Q: What does r2SCAN meta-GGA give for SrTiGeO5 (space group P21/c)?
A: The first-order pressure coefficient of the electronic gap is -5.8 meV/GPa, the calculated V(dE_g/dV) is 0.63 eV and the modulus of hydrostatic compression is 109 GPa.

Task: estimate the r2SCAN+rVV10 result for C12H17ClFNO (space group P21).
Answer: first-order pressure coefficient of the electronic gap -88.5 meV/GPa, calculated V(dE_g/dV) 1.26 eV, calculated slope of the minimum direct gap vs. ln(V/V_0) 1.23 eV and modulus of hydrostatic compression 14.3 GPa

Q: What does r2SCAN meta-GGA give for Nd4Al2O9 (space group P21/c) (remark: 4f levels left out)?
A: The first-order pressure coefficient of the electronic gap is 30.6 meV/GPa, the calculated V(dE_g/dV) is -3.90 eV, the calculated slope of the minimum direct gap vs. ln(V/V_0) is -3.90 eV and the modulus of hydrostatic compression is 128 GPa.

Q: What does r2SCAN meta-GGA give for Hf3O12Y4 (space group P-1, No. 2)?
A: The first-order pressure coefficient of the electronic gap is 14.1 meV/GPa, the calculated V(dE_g/dV) is -2.45 eV, the calculated slope of the minimum direct gap vs. ln(V/V_0) is -3.26 eV and the modulus of hydrostatic compression is 174 GPa.

Q: What does r2SCAN meta-GGA give for α-H2LiN (space group I-4, No. 82)?
A: The first-order pressure coefficient of the electronic gap is 135 meV/GPa, the calculated V(dE_g/dV) is -3.85 eV, the calculated slope of the minimum direct gap vs. ln(V/V_0) is -4.21 eV and the modulus of hydrostatic compression is 28.5 GPa.

Task: estimate the r2SCAN meta-GGA result for In3O7V (space group Cmcm, No. 63).
Answer: first-order pressure coefficient of the electronic gap 0.4 meV/GPa, calculated V(dE_g/dV) -0.06 eV, calculated slope of the minimum direct gap vs. ln(V/V_0) 0.03 eV and modulus of hydrostatic compression 157 GPa

Q: What does r2SCAN+rVV10 give for La3MnAlSe7 (space group P63)?
A: The first-order pressure coefficient of the electronic gap is -14.6 meV/GPa, the calculated V(dE_g/dV) is 0.79 eV, the calculated slope of the minimum direct gap vs. ln(V/V_0) is 0.51 eV, the d(log moment)/d(log volume) is 0.15 and the modulus of hydrostatic compression is 53.7 GPa.

Q: What does r2SCAN meta-GGA give for Cu2ZnSiSe4 (space group Pmn21)?
A: The first-order pressure coefficient of the electronic gap is 61.9 meV/GPa, the calculated V(dE_g/dV) is -4.36 eV, the calculated slope of the minimum direct gap vs. ln(V/V_0) is -4.36 eV and the modulus of hydrostatic compression is 70.5 GPa.

Q: What does r2SCAN+rVV10 give for ordered Mg0.5Cd0.5Se (space group R3m, No. 160)?
A: The first-order pressure coefficient of the electronic gap is 54.2 meV/GPa, the calculated V(dE_g/dV) is -2.82 eV, the calculated slope of the minimum direct gap vs. ln(V/V_0) is -2.82 eV and the modulus of hydrostatic compression is 52.1 GPa.

Q: What does r2SCAN meta-GGA give for CsLiS2Zn (space group I-4m2, No. 119)?
A: The first-order pressure coefficient of the electronic gap is 115 meV/GPa, the calculated V(dE_g/dV) is -3.79 eV, the calculated slope of the minimum direct gap vs. ln(V/V_0) is -3.79 eV and the modulus of hydrostatic compression is 33.1 GPa.

Q: What does r2SCAN+U give for Mn2Na14O9 (space group P-3, No. 147)?
A: The first-order pressure coefficient of the electronic gap is 24.4 meV/GPa, the calculated V(dE_g/dV) is -1.40 eV, the calculated slope of the minimum direct gap vs. ln(V/V_0) is -1.44 eV, the d(log moment)/d(log volume) is 0.01 and the modulus of hydrostatic compression is 57.6 GPa.

Q: What does r2SCAN+rVV10 give for Rb2S3 (space group Cmc2_1, No. 36)?
A: The first-order pressure coefficient of the electronic gap is 6.8 meV/GPa, the calculated V(dE_g/dV) is -0.13 eV, the calculated slope of the minimum direct gap vs. ln(V/V_0) is -0.08 eV and the modulus of hydrostatic compression is 18.4 GPa.

Q: What does r2SCAN+U give for F3KOV (space group C2/m, No. 12)?
A: The first-order pressure coefficient of the electronic gap is -0.1 meV/GPa, the calculated V(dE_g/dV) is 0.00 eV, the calculated slope of the minimum direct gap vs. ln(V/V_0) is -0.04 eV, the d(log moment)/d(log volume) is 0.04 and the modulus of hydrostatic compression is 33.8 GPa.

Q: What does r2SCAN meta-GGA give for CuF6Pb (space group P-1, No. 2)?
A: The first-order pressure coefficient of the electronic gap is 44.3 meV/GPa, the calculated V(dE_g/dV) is -0.94 eV, the calculated slope of the minimum direct gap vs. ln(V/V_0) is -0.78 eV, the d(log moment)/d(log volume) is 0.02 and the modulus of hydrostatic compression is 21.3 GPa.

Task: estimate the r2SCAN meta-GGA result for CuNd3S7Si (space group P6_3, No. 173) (remark: 4f levels left out).
Answer: first-order pressure coefficient of the electronic gap -12.2 meV/GPa, calculated V(dE_g/dV) 0.87 eV, calculated slope of the minimum direct gap vs. ln(V/V_0) 0.31 eV and modulus of hydrostatic compression 71.7 GPa

Task: estimate the r2SCAN+rVV10 result for Ru(SO4)2 (space group C2/m).
Answer: first-order pressure coefficient of the electronic gap -22.4 meV/GPa, calculated V(dE_g/dV) 0.39 eV, calculated slope of the minimum direct gap vs. ln(V/V_0) -0.01 eV, d(log moment)/d(log volume) 0.06 and modulus of hydrostatic compression 17.5 GPa

Task: estimate the r2SCAN meta-GGA result for ordered MgSe0.5S0.5 (space group P3m1, No. 156).
Answer: first-order pressure coefficient of the electronic gap 85.0 meV/GPa, calculated V(dE_g/dV) -4.60 eV, calculated slope of the minimum direct gap vs. ln(V/V_0) -4.60 eV and modulus of hydrostatic compression 54.1 GPa

Q: What does r2SCAN+rVV10 give for ordered Cd0.25Zn0.75Se (space group Amm2, No. 38)?
A: The first-order pressure coefficient of the electronic gap is 49.9 meV/GPa, the calculated V(dE_g/dV) is -3.16 eV, the calculated slope of the minimum direct gap vs. ln(V/V_0) is -3.16 eV and the modulus of hydrostatic compression is 63.3 GPa.

Task: estimate the r2SCAN meta-GGA result for biphosphammite (H6NO4P).
Answer: first-order pressure coefficient of the electronic gap 141 meV/GPa, calculated V(dE_g/dV) -4.60 eV, calculated slope of the minimum direct gap vs. ln(V/V_0) -4.74 eV and modulus of hydrostatic compression 32.6 GPa
When it is measured, the bulk modulus is 27.9 GPa.

Q: What does r2SCAN meta-GGA give for La6MgGe2S14 (space group P3)?
A: The first-order pressure coefficient of the electronic gap is -23.1 meV/GPa, the calculated V(dE_g/dV) is 1.48 eV, the calculated slope of the minimum direct gap vs. ln(V/V_0) is 0.58 eV and the modulus of hydrostatic compression is 64.1 GPa.

Q: What does r2SCAN+U give for double perovskite Ca2NiO6W?
A: The first-order pressure coefficient of the electronic gap is -10.4 meV/GPa, the calculated V(dE_g/dV) is 1.68 eV, the d(log moment)/d(log volume) is 0.01 and the modulus of hydrostatic compression is 161 GPa.

Task: estimate the r2SCAN meta-GGA result for Ba3In2MoO9 (space group Immm, No. 71).
Answer: first-order pressure coefficient of the electronic gap -11.7 meV/GPa, calculated V(dE_g/dV) 1.63 eV, calculated slope of the minimum direct gap vs. ln(V/V_0) 1.58 eV and modulus of hydrostatic compression 140 GPa

Q: What does r2SCAN meta-GGA give for Ag8SF6 (space group R-3)?
A: The first-order pressure coefficient of the electronic gap is -2.6 meV/GPa, the calculated V(dE_g/dV) is 0.19 eV, the calculated slope of the minimum direct gap vs. ln(V/V_0) is -0.13 eV and the modulus of hydrostatic compression is 72.5 GPa.

Q: What does r2SCAN meta-GGA give for diopside (CaMgO6Si2) (space group C2/c, No. 15)?
A: The first-order pressure coefficient of the electronic gap is 61.8 meV/GPa, the calculated V(dE_g/dV) is -6.92 eV, the calculated slope of the minimum direct gap vs. ln(V/V_0) is -6.92 eV and the modulus of hydrostatic compression is 112 GPa.
Experiment gives CaMgO6Si2 (C2/c) a bulk modulus of 104.1 GPa (monoclinic clinopyroxene, single crystal, 300 K, single-crystal XRD in diamond anvil cell).